Calculated properties

Zn2CuBaF8 (P-1); r2SCAN and HSE06; ν of the strongest IR band: 418 cm⁻¹; integrated IR intensity (strongest peak): 452 km/mol; IR intensity summed over all modes: 2435 km/mol; highest infrared-active longitudinal optical mode frequency: 537 cm⁻¹
film of InNbO4(110) (P2/c) on InAs(110) (F-43m); r2SCAN+rVV10 with HSE06 band edges; VBO (film relative to the substrate): -2.86 eV; CBO (film relative to the substrate): 1.72 eV
GaGd3C (Pm-3m); DFT-r2SCAN; N(E) within ~0.4 eV of EF: 0.502 states/eV per atom; spin polarization ratio near the Fermi energy: -19.30 %; largest normal-mode wavenumber at the simulation cell's Brillouin-zone center: 481.1 cm⁻¹; maximum local spin moment: 7.011 μ_B
AlGa7O12 (P-1), nitrogen atom occupying an oxygen lattice site (NO), 2i site at (0.29, 0.06, 0.28), under the growth conditions most favorable for the defect; r2SCAN with HSE06 band edges; formation energy with the Fermi level at midgap: 2.60 eV
IrCo2Ta2 (P4/mbm); DFT-r2SCAN; logarithmic volume derivative of the magnetic moment: 2.23; bulk modulus B: 259 GPa
MgO(100) (Fm-3m)/Ba2ZnO3(001) (C2/c) stack; r2SCAN+rVV10; W_sep: 0.80 J m⁻²; minimum interfacial distance: 2.00 Å; potential step due to the interface dipole: 0.76 eV
C14H17ClN2 (P-1); r2SCAN+rVV10; B0: 14 GPa
TiAs2O6F2 (P-3m1), on the lattice of HfAs2O6F2; HSE06+D3; lowest optical phonon frequency at Γ (imaginary shown as negative): 52.69 cm⁻¹
Mn3Zr (P1); DFT-r2SCAN; maximum ρλ over the transport axes: 60.6 ×10⁻¹⁶ Ω m²
Ni2SrGe2 (I4/mmm); DFT-r2SCAN; phonon free energy at 50 K: 27 meV per atom; phonon free energy at 100 K: 23 meV per atom; phonon free energy at 200 K: 1 meV per atom; phonon free energy at 298 K: -32 meV per atom; phonon free energy at 600 K: -176 meV per atom; phonon free energy at 1000 K: -427 meV per atom
Al3Ga2Ba4 (C2/m); DFT-r2SCAN; saturation magnetisation μ_0M_s: 0.041 T; spin polarisation at the Fermi level: 10 %
MnSr2Ge2OS6 (P-421m); DFT-r2SCAN; maximum local spin magnetic moment μ_spin within a sphere: 4.18 μ_B; relative energy of the lowest-lying non-altermagnetic spin structure (lowest altermagnet taken as zero): 0.7 meV per magnetic atom
MnHoO3 (P63cm); vdW-DF2 (remark: in its own antiferromagnetic order; 4f moments left out); magnetization M: 0.00 μB/atom
MnSr2N3 (P-1); r2SCAN + SOC; magnetocrystalline anisotropy energy per unit volume: 0.019 MJ/m³; magnetocrystalline anisotropy energy: 0.011 meV per magnetic atom
Sc2Ba3P4 (I41/acd); DFT-r2SCAN; volume: 30.9 Å^3/atom
GaMg4Si3 (Pmm2); DFT-r2SCAN; DOS at EF: 0.33 per eV per atom
SrCo3P4O14 (P21/c); r2SCAN+U; hole effective mass along the b axis: 9.5 m₀; mh at 19° to [001]: 15 m₀; effective mass of holes at 19° to the bc-plane normal: 28 m₀
BaZn2P2O8 (P21/c), interstitial zinc (Zn_i); r2SCAN with HSE06 band edges (remark: further charges may be stable); zero-phonon transition energy for hole capture by the q = 0 defect: 3.32 eV; dFC (hole capture, initial charge state 0): 1.58 eV; average vibrational quantum for hole capture by a center of charge 0: 41 meV; lower-bound Huang-Rhys factor for capture of a hole by the defect with charge 0: 38.7; classical NMP hole-capture barrier (initial charge state 0): 0.48 eV; PL peak position for radiative hole capture by the 0 charge state: 1.74 eV
SnMoS4 (I-4); DFT-r2SCAN; crystal density: 3.271 g cm⁻³; average nearest-neighbor distance: 2.279 Å; a-axis length: 5.658 Å; cell parameter along the c axis: 10.88 Å; mean distance d_avg of the 4 nearest atoms from the Mo site: 2.209 Å
P42/mnm IrO2(100) on Pm-3m SrTiO3(110); r2SCAN+rVV10; minimum interfacial distance: 1.84 Å; potential step due to the interface dipole: 1.39 eV
Ti5CuIn4 (P4/mmm); DFT-r2SCAN; convex hull distance ΔE_hull: 27 meV per atom; cohesion energy: 3.91 eV atom⁻¹; crystal density: 6.99 g cm⁻³
Ca4SiP (P4/mmm); DFT-r2SCAN; unscreened free-electron (Drude) plasma energy: 2.63 eV; unscreened plasma energy (minimum over polarisation directions): 2.51 eV; energy of the lowest plasmon mode: 0.98 eV; interband absorption onset energy: 1.46 eV; energy width of the transparent range above the plasmon: 0.47 eV; solar absorptance of an opaque sample: 70 %
PbPdNd2 (Pnma); DFT-r2SCAN; volume: 28.7 Å^3/atom
CoFeO5P (Pnma), (100) surface, outermost layer O, subsurface Fe; r2SCAN+U; vertical relaxation of surface oxygen (negative towards the centre of the slab): 0.23 Å
InSmBa3S6 (R-3c); r2SCAN+rVV10; magnitude of CQ(In): 30.2 MHz; highest nuclear quadrupole resonance frequency of indium: 5.04 MHz; electric field gradient (EFG) Vzz at sulfur nuclei: 4.77 ×10²¹ V/m²; η of the EFG at S: 0.21; magnitude of CQ(S): 8.01 MHz; highest nuclear quadrupole resonance frequency of sulfur: 4.03 MHz
SmRh3C (Pm-3m), (110) surface, ending in half a plane of Rh over SmRhC; DFT-r2SCAN; surface energy γ: 1.88 J m⁻²
PtCs2P2 (C2/c), selenium atom occupying a phosphorus lattice site (SeP), 1 of 12 replaced; SOGGA11 (remark: doubtful: it includes the strain energy of another functional's geometry); substitution energy: -0.06 eV
wurtzite CdS (P63mc); SCAN; volume: 25.1 Å^3/atom; vs experiment: volume 25.12 Å³/atom (diffraction)
BeCd3Te4 (I-42m), hole transport; HSE06 + SOC; thermoelectric power at 300 K and a carrier density of 1e+18 cm⁻³: 442 μV/K; thermoelectric power at 300 K and a carrier density of 1e+19 cm⁻³: 259 μV/K; thermoelectric power at 300 K and a carrier density of 1e+20 cm⁻³: 110 μV/K; thermoelectric power at 300 K and a carrier density of 1e+21 cm⁻³: 30 μV/K
Sr4Pd4Al (P42/n); DFT-r2SCAN; maximum ρλ over the transport axes: 41.2 ×10⁻¹⁶ Ω m²
VAl4O7 (Cmcm); r2SCAN+U; phonon free energy at 50 K: 88 meV per atom; phonon free energy at 100 K: 87 meV per atom; phonon free energy at 200 K: 81 meV per atom; phonon free energy at 298 K: 70 meV per atom; phonon free energy at 600 K: 3 meV per atom; phonon free energy at 1000 K: -138 meV per atom
Au4SiP8 (I41/a); DFT-r2SCAN; volume: 19.0 Å^3/atom